Computed values

formula, symmetry, case, measured, theory, remark, result
hexagonal CuS, -, -, "volume 16.96 Å³/atom (295 K, diffraction)", r²SCAN, -, volume 16.8 Å³/atom
alpha-NaOH, -, -, NaOH (P21/m): volume 10.98 Å³/atom (diffraction), rev-vdW-DF2, -, volume 10.8 Å³/atom
scandium titanium nitride ScTi₂N₃, Immm, -, -, GGA-PBEsol, -, phonon-limited resistivity at 300 K along the best direction 14.40 μΩ cm; ratio of the highest to the lowest resistivity by direction 1.26; phonon-limited resistivity at 77 K by Ziman's formula 0.92 μΩ cm; rise of the phonon-limited resistivity with temperature at 300 K 0.47 % per K; Drude lifetime of the electrons at 300 K 8.0 fs; plasma energy in PBEsol 6.19 eV
titanium indium hydride Ti₂InH₂, I4/mmm, -, -, anisotropic Eliashberg theory in r2SCAN, -, superconducting temperature by anisotropic Eliashberg theory in r2SCAN 0.2 K
CdIn₄I₂Br₄, P4/mnc, -, -, r²SCAN, -, electronic permittivity by r2SCAN 6.63
cesium lutetium magnesium oxide CsLuMgO₃, Cmcm, -, -, r2SCAN+rVV10, -, density 6.78 g/cm³; energy above competing phases 87 meV/atom; cohesive energy 5.51 eV/atom
Hf-Co-In compound Hf₆CoIn₂, P6̄2m, -, -, r²SCAN, -, density 12.09 g/cm³; energy above competing phases 0 meV/atom; cohesive energy 5.55 eV/atom; states at Fermi level 1.00 per eV per atom
SnSiO₄, Cmmm, -, -, GGA-PBEsol, -, volume 9.9 Å³/atom
vanadium niobium nitride VNbN₂, P6̄m2, -, -, AM05, -, volume 9.5 Å³/atom
YRh2Si2, I4/mmm, -, -, r²SCAN, -, formation energy -1.20 eV/atom
Lu, P63/mmc, -, "resistivity 76.6 μΩ cm (in the basal plane, 295 K, handbook value), resistivity 34 μΩ cm (single crystal, along c, at normal temperature), electron–phonon coupling constant 0.31", GGA-PBEsol, -, lowest optical phonon at the zone centre (negative if imaginary) 71.93 cm⁻¹; resistivity from phonons at 300 K (in the basal plane) 53.49 μΩ cm; resistivity from phonons at 300 K (along c) 24.73 μΩ cm; electron-phonon coupling constant λ 0.575; electrons' mean free path at 300 K 2.678 nm
tantalum tungsten platinum silicide Ta₂WPtSi₄, Pm, -, -, PET-OMAD-S (machine-learned potential), -, volume 14.8 Å³/atom
Au₂TeS, Cm, -, -, r2SCAN+D4, -, formation energy -0.08 eV/atom
K₃Si₃B₂O₁₀Cl, P2₁2₁2, -, -, r²SCAN, -, calculated band gap 6.07 eV
cubic perovskite CsCaF₃, -, P = 4 GPa, -, DFT-LDA, -, volume 16.5 Å³/atom
Ti-V-Mn-Ga compound TiVMn₂Ga, I4mm, -, -, r²SCAN, -, density 6.36 g/cm³; cohesive energy 4.02 eV/atom; states at Fermi level 0.495 per eV per atom
thorium manganese silicide ThMn₂Si₂, I4/mmm, -, -, r²SCAN, -, density 7.49 g/cm³; energy above competing phases -105 meV/atom; cohesive energy 4.98 eV/atom; states at Fermi level 0.36 per eV per atom
zinc-blende ZnSe, F4̄3m, "+2% biaxial strain parallel to (111), zero out-of-plane strain", "unstrained ZnSe (F-43m): band gap 2.58 eV (298 K, direct)", GGA-PBEsol, -, calculated smallest direct gap 1.028 eV
lutetium cobalt gallium oxide Lu₂CoGaO₆, P31m, -, -, r2SCAN+U, -, volume 11.8 Å³/atom
lead manganese technetium oxide Pb₂MnTcO₆, P6₃mc, -, -, r2SCAN+rVV10, -, net magnetic moment 0.00 μB/atom
hcp Cd, -, -, -, DFT-LDA, doubtful, mean Fermi velocity 13.03 10⁵ m/s
Lu-Hf-Ir compound LuHfIr, P4/nmm, -, -, GGA-PBE, -, density 13.30 g/cm³; cohesive energy 6.65 eV/atom; states at Fermi level 1.14 per eV per atom
cadmium hafnium oxide Cd₃Hf₂O₇, Cmc2₁, -, -, HSE, -, formation energy -2.32 eV/atom
tetragonal Ru₂Si₃, -, "-4.5% strain along the [001] axis, no transverse cell relaxation", -, GGA-PBEsol, -, "uniaxial stress, positive in tension -18.49 GPa"